Simulation summary

- rock salt MnN (#225), Mo at infinite dilution: DFT-r2SCAN (remark: it replaces Mn; with a chemical potential of -0.57 eV for the replaced atom) heat of solution ΔH_sol from the pure element 0.48 eV
- AlN (Fm-3m): DFT-r2SCAN calculated minimum direct band gap 6.528 eV; vs experiment: AlN (F-43m): smallest direct gap = 5.93 eV (film, spectroscopic ellipsometry)
- La₃VO₅(OH)₃ (#11): r2SCAN+U DOS effective mass md* of the conduction band 3.6 m_0, effective density of states in the conduction band at 300 K 1.7e+20 per cm³, energy of the next same-spin conduction band above the lowest conduction band 0.00 eV, energy of the opposite-spin conduction band minimum above the CBM 0.62 eV, effective mass of a hole (m*h) 31 m_0, hole DOS mass mdh 17 m_0
- Mo₂Ru₃Ga (#123): DFT-r2SCAN Ga 4p orbital occupancy per atom 2.1, centroid of the occupied Ga 4p PDOS (EF = 0) -4.17 eV
- Fm-3m ZrN(100) on I-42d CuInTe2(001): r2SCAN+rVV10 minimum distance across the interface d_min 2.87 Å, interfacial dipole shift -3.38 eV
- PdSb₂F₁₂ (#2): r2SCAN+rVV10 hole mass 6° off [1−10] 8.0 m_0
- RbMgPdF₆ (#74): DFT-HSE06 calculated bandgap energy 2.94 eV
- Si (Cm): DFT-r2SCAN C44 41.0 GPa, C55 50.3 GPa, C66 45.8 GPa, C15 -0.1 GPa, C25 5.6 GPa, C35 -7.3 GPa
- Ni12AlAgCu2 (P-1), +3% biaxial strain in the (010) plane: DFT-r2SCAN density of electronic states g(E) within roughly 0.4 eV on either side of the Fermi level 0.975 states/eV per atom, spin polarization around the Fermi energy -63.46 %, maximum site-projected spin moment 0.709 μ_B, E(ε) − E(0) 14.40 meV atom⁻¹, direction-averaged in-plane stress σip (positive for tension) 6.531 GPa
- SnGeO₃ (#14), electron transport: HSE06 with spin–orbit coupling Seebeck coefficient (1e+18 cm⁻³ doping, 600 K) -519 μV/K, Seebeck coefficient (1e+19 cm⁻³ doping, 600 K) -323 μV/K, Seebeck coefficient (1e+20 cm⁻³ doping, 600 K) -144 μV/K, Seebeck coefficient (1e+21 cm⁻³ doping, 600 K) -47 μV/K
- zircon-type ZrSiO₄, interstitial Ta (Taᵢ) diffusion, q = +2, unpaired electrons: 1: DFT-r2SCAN migration barrier along [0 0 1] 0.30 eV, upper bound on the 3D migration barrier 2.87 eV
- hexagonal antiperovskite Ba₃SbN, C-for-Sb substitution (CSb), in the growth that favours it most: r2SCAN+rVV10 with HSE06 band edges defect formation energy E^f for a mid-gap Fermi level 3.53 eV
- (11-20)-oriented C₂H₅CuINS surface (#159), Cu-terminated, with Cu and I beneath, from the bulk band edges: DFT-HSE06 CBM depth below vacuum 3.43 eV
- EuZnAsF (P4/nmm): r2SCAN shifted to the HSE06 gap index of refraction at 589 nm for light polarized perpendicular to the c-axis 3.05, real part of the refractive index for E ∥ c at 589 nm 2.92
- CeTeCl (#129): r2SCAN+rVV10 shifted to the HSE06 gap static refractive index n(0) 2.79, electronic contribution to the dielectric constant 7.79, refractive index at a wavelength of 589 nm 3.04, optical birefringence (λ → ∞) 0.199, birefringence Δn at 589 nm 0.190, photon energy hν at the 1 per micron onset of direct absorption 1.37 eV
- Ti8In (I4/mmm): DFT-r2SCAN density 5.17 g cm⁻³
- MgMn₂(PO₄)₂ (#15): r2SCAN+U DOS effective mass md* of the conduction band 0.51 m_0, effective density of states in the conduction band at 300 K 9.2e+18 per cm³, energy of the next same-spin conduction band above the lowest conduction band 0.39 eV, effective mass of a hole (m*h) 7.8 m_0, hole DOS mass mdh 7.8 m_0, valence-band effective DOS at 300 K 5.4e+20 per cm³
- La₂FePtSi₄ (#38): DFT-r2SCAN magnetic moment per atom 0.00 μB/atom
- Si2CGe (C2/m): BLYP (remark: doubtful: a label or description may not fit the structure that was computed) formation enthalpy 1.08 eV atom⁻¹
- CuAg₃Si₂Se₆ (#1): DFT-HSE06 calculated bandgap energy 0.67 eV
- AgInTe₂ (#122), on the r2SCAN+rVV10 structure: CAM-B3LYP calculated bandgap energy 3.22 eV; vs experiment: band gap = 0.96 eV
- Fe₁₄Ru₄IrGa₄Te₄ (#123): DFT-r2SCAN density 8.42 g cm⁻³, energy relative to competing phases 214 meV atom⁻¹, cohesive energy of the solid 4.37 eV atom⁻¹, DOS at the Fermi level 0.60 per eV per atom
- Bi5Sb2O12 (C2/m): DFT-r2SCAN avg. Bader charge (Bi) 1.92 e, avg. Bader charge (Sb) 2.83 e, avg. Bader charge (O) -1.27 e
- Mg₂TaN₃ (#12), native N interstitial (Nᵢ), in the growth that favours it most: r2SCAN with HSE06 band edges charge-state +2 formation energy (EF at the VB maximum) 2.83 eV, charge-state +1 formation energy (EF at the VB maximum) 3.63 eV, charge-state 0 formation energy (EF at the VB maximum) 5.15 eV, charge-state -1 formation energy (EF at the VB maximum) 6.33 eV